Computed values

Crystal  Symmetry  Case  measured  Method  Remark  Result
(0 1 0) HfSn2GeO8 surface  Cmmm  10.0 Å thin film  -  vdW-DF3-opt2  -  calculated smallest direct gap 1.375 eV
Zr4CoC2  Cmcm  -  -  r²SCAN  -  elastic constant (C11) 314 GPa; elastic constant (C12) 100 GPa; elastic constant (C13) 81.4 GPa; elastic constant (C22) 286 GPa; elastic constant (C23) 100 GPa; elastic constant (C33) 279 GPa
Ce2Ni21B6  Fm-3m  -  -  r²SCAN  -  mean Bader basin volume (Ce) 16.1 Å³; mean Bader basin volume (Ni) 10.5 Å³; mean Bader basin volume (B) 7.5 Å³
Rb2Mg5As4  Cmcm  vacant As site, 8f (0, 0.27, 0.1), growth conditions giving the lowest defect formation energy  -  r2SCAN+rVV10 with HSE06 band edges  -  formation energy with Fermi level in mid gap 1.37 eV
strontium metagermanate (SrGeO3)  C2/c  -  -  r²SCAN  -  field gradient Vzz (Ge) -13.2 ×10²¹ V/m²; field gradient's asymmetry (Ge) 0.56; quadrupole coupling size (Ge) 62.7 MHz; highest NQR line (Ge) 10.2 MHz
Be2(BO3)(OH)·H2O  Cc  -  -  r2SCAN+rVV10  -  formation energy -2.16 eV/atom
Sc2FeIr9  P4/mmm  -  -  r²SCAN  -  formation energy -0.47 eV/atom
Mg2In8Sn  P4/mmm  -  -  r²SCAN  -  permittivity at 633 nm (ε1) -40; permittivity at 633 nm (ε2) 22
Pd2Au2Sn  I4/mmm  in the unit cell of Pd2Au2Al  -  BEEF-vdW  -  density of states within about 0.2 eV of the Fermi level 0.367 states/eV per atom
V3W5  Im-3m  (110) biaxial strain, ε = +1.5%  -  GGA-PBEsol  -  volume 14.8 Å³/atom
Mg2Rh5ZnB2  P4/mbm  face: (0 0 1)  -  a learned potential, on slabs that it relaxed and DFT didn't  -  mean surface energy of the equilibrium shape, from slabs that a learned potential relaxed and DFT didn't 2.35 J/m²; share of the equilibrium shape on its main form of face, from slabs that a learned potential relaxed and DFT didn't 26 %; flatness of the equilibrium shape, from slabs that a learned potential relaxed and DFT didn't 1; elongation of the equilibrium shape, from slabs that a learned potential relaxed and DFT didn't 1.11; sphericity of the equilibrium shape, from slabs that a learned potential relaxed and DFT didn't 0.97; share of the equilibrium shape on {001}, from slabs that a learned potential relaxed and DFT didn't 0.80 %
Pt5Zn3  Cmmm  -  -  vdW-DF2  -  volume 16.5 Å³/atom
NiAs-type SnCu  -  -  volume 19.33 Å³/atom (diffraction)  DFT-LDA  -  volume 17.8 Å³/atom
HfSi(001) on top of YTaO4(010)  -  -  -  r2SCAN+rVV10  this method failed a lab check: work of separation  work of separation 1.22 J/m²
Ba4ZnSi3  Pmm2  -  -  r²SCAN  -  reflectance (450 nm) 42 %; reflectance (550 nm) 38 %; reflectance (633 nm) 40 %; reflectance (650 nm) 40 %
LiZnRhF6  P42nm  -  -  r2SCAN+SOC  -  valence spin splitting 4 meV; conduction spin splitting 0.00 meV
In4GaPAs4  Imm2  [010] axis strained uniaxially by -0.8%  -  r²SCAN  -  lowest optical phonon at the zone centre (negative if imaginary) 45.16 cm⁻¹
(1 1 2) CaZnF4 surface  I41/a  F-terminated, with 2 F beneath  -  r²SCAN  -  outer atoms move out from slab middle (F) 0.05 Å
BaTeSe3  P21/m  -  -  r2SCAN+rVV10  -  mean Bader basin volume (Ba) 27.9 Å³; mean Bader basin volume (Te) 26.9 Å³; mean Bader basin volume (Se) 34.2 Å³
junction between Si1−xGex (x = 0.96875) and Si1−xGex (x = 0.75) (substrate: Si0.25Ge0.75(001))  -  -  -  HSE06+SOC  -  electron barrier from the first layer into the second -0.037 eV; hole barrier from the first layer into the second 0.223 eV; calculated first layer's gap 0.739 eV; calculated second layer's gap 0.925 eV
Sr2Ag3Sn  Cm  -  -  r²SCAN  -  states at the Fermi level per eV per atom of its element (Sr 4d) 0.48; states at the Fermi level per eV per atom of its element (Ag 4d) 0.042; states at the Fermi level per eV per atom of its element (Sn 5s) 0.043; states at the Fermi level per eV per atom of its element (Sn 5p) 0.79
C18H24CuN12O10V2  P-1  -  -  r2SCAN+rVV10  -  effective density of valence states at 300 K 4.7e+20 per cm³; distance to the next valence band of its spin 0.18 eV; distance to the valence top of the other spin 0.21 eV
CaHCl(001) on top of Sr2B2O5(001)  -  -  -  r2SCAN+rVV10  -  work of separation 0.26 J/m²; shortest distance across 3.07 Å; interface dipole 0.24 eV
GeAsS  Pnna  -  -  r2SCAN and r2SCAN+rVV10  -  static dielectric constant 10.2